EuFr<sub>3</sub>F<sub>6</sub> (R-3m); r2SCAN meta-GGA; m(Eu) 5.88 Bohr magnetons
HfCo4Ga (F-43m); r2SCAN meta-GGA; m(Hf) -0.30 Bohr magnetons; m(Co) 1.75 Bohr magnetons; m(Ga) 0.03 Bohr magnetons
Mn4Ir7Ge6 (Im-3m); r2SCAN meta-GGA; m(Mn) 4.19 Bohr magnetons; m(Ge) -0.04 Bohr magnetons; vs experiment: ordered moment 4.11 μB (for Mn, 10 K, neutron powder diffraction)
PbUBr6 (C2/c); r²SCAN+rVV10; m(U) 1.93 Bohr magnetons